Calculations on SrZnSi (P6$_{3}$/mmc, #194) with HSE06 yield a calculated band gap of 0.00 eV.

With r²SCAN, we obtain for tetragonal K2HgSnTe4 (I-42m, #121) a calculated band gap of 0.76 eV.

With HSE06, we obtain for Na$_{4}$CdS$_{3}$ (Imm2, #44) a calculated band gap of 3.01 eV.

With r²SCAN, we obtain for Cs$_{2}$SrF$_{4}$ (Pbam, #55) a calculated band gap of 6.29 eV.

With HSE06, we obtain for γ-copper(I) chloride a calculated band gap of 2.35 eV. In experiments on it, the band gap is 3.4 eV (direct).

With an optimally tuned hybrid with spin-orbit coupling, we obtain for ScInBr$_{6}$ (R3, #146) a calculated band gap of 4.93 eV.

Calculations on rock salt sodium bromide (Fm$\bar{3}$m, #225) with PBE yield a calculated band gap of 4.06 eV. Experimentally, NaBr (Fm-3m) has a band gap of 7.1 eV.

With rVV10, we obtain for Ba2CuO2Cl (R-3m) a calculated band gap of 2.24 eV.

Calculations on monoclinic barium magnesium disilicate with HSE06 yield a calculated band gap of 6.25 eV. As measured, Ba2MgSi2O7 (phase not stated) has a band gap of 7.44 eV (approximate, host of Eu-doped phosphor, photoluminescence excitation).

With vdW-DF2, we obtain for Tl2CdCl4 (I4/mmm) a calculated band gap of 2.60 eV.

With r²SCAN, we obtain for MnFe$_{2}$Ni$_{3}$ (C2/m, #12) (-0.5% isotropic strain within the (100) plane) a calculated band gap of 0.00 eV.

Calculations on PH2F3 (P1) with HSE06 yield a calculated band gap of 8.23 eV.

Calculations on TiIrAl2 (I-4m2) (on the lattice of TiAgAl2) with PBE yield a calculated band gap of 0.00 eV.

With r²SCAN, we obtain for Hg$_{4}$OF$_{6}$ (P4$_{2}$/nmc, #137) a calculated band gap of 0.66 eV.

Calculations on VMnB$_{4}$ (P6/mmm, #191) with r²SCAN yield a calculated band gap of 0.00 eV.

Calculations on RbSnF$_{3}$ (Pnma, #62) with r2SCAN+rVV10 yield a calculated band gap of 3.89 eV.

With r²SCAN, we obtain for GaAl4N5 (P3m1) a calculated band gap of 3.77 eV.

Calculations on Cd$_{7}$In$_{2}$Te$_{10}$ (C2, #5) with DD-RSH-CAM with spin-orbit coupling yield a calculated band gap of 1.61 eV.

Calculations on W$_{2}$ZrN$_{3}$ (Immm, #71) with PBEsol yield a calculated band gap of 0.00 eV.

Calculations on yttrium oxytungstate (Y$_{2}$WO$_{6}$) (C2/c, #15) with r2SCAN+rVV10 yield a calculated band gap of 2.95 eV.

With HSE06, we obtain for PbThF$_{8}$ (I$\bar{4}$, #82) a calculated band gap of 5.18 eV.

Calculations on CuAu-ordered Al$_{0.5}$Ga$_{0.5}$As (P$\bar{4}$m2, #115) with HSE06 yield a calculated band gap of 1.70 eV.

With HSEsol, we obtain for the (110) surface of galena (PbS) (Fm-3m) (8.3 Å film) a calculated band gap of 1.90 eV. Experiment gives bulk PbS (Fm-3m) a band gap of 0.41 eV (powder, diffuse reflectance).

With HSE06, we obtain for LiBaBr3 (P21/m) a calculated band gap of 5.24 eV.

Calculations on hexagonal gallium nitride with GW (G0W0@PBEsol) yield a calculated band gap of 3.16 eV. Measurements on it find a band gap of 3.36 eV (hexagonal, 300 K).

Calculations on Li$_{2}$Sc$_{2}$Zr$_{2}$Pt$_{5}$ (I4/mmm, #139) with r²SCAN yield a calculated band gap of 0.00 eV.

Calculations on LiTh$_{3}$AsO$_{5}$ (R$\bar{3}$m, #166) with HSE06 yield a calculated band gap of 0.00 eV.

Calculations on NaCuHfSeS$_{2}$ (Cmcm, #63) with HSE06 yield a calculated band gap of 1.24 eV.

Calculations on ordered In$_{0.5}$Ga$_{0.5}$F$_{2}$ (Cmcm, #63) with HSE06 yield a calculated band gap of 3.66 eV.

With PBE, we obtain for an atomically thin sheet of ordered Sn$_{0.5}$Ge$_{0.5}$Se (in-plane uniaxial ε = +3.2%, ⊥ shortest lattice translation) (remark: doubtful: the k-points may have missed a band edge, or a crossing of bands) a calculated band gap of 1.04 eV.

Calculations on NaCl-type lanthanum monoselenide with HSE06 yield a calculated band gap of 0.00 eV. In the lab, it shows a band gap of 0 eV (NaCl type, a metal, no gap).

Calculations on LaPd$_{2}$Pt$_{3}$ (P6/mmm, #191) with r²SCAN yield a calculated band gap of 0.00 eV.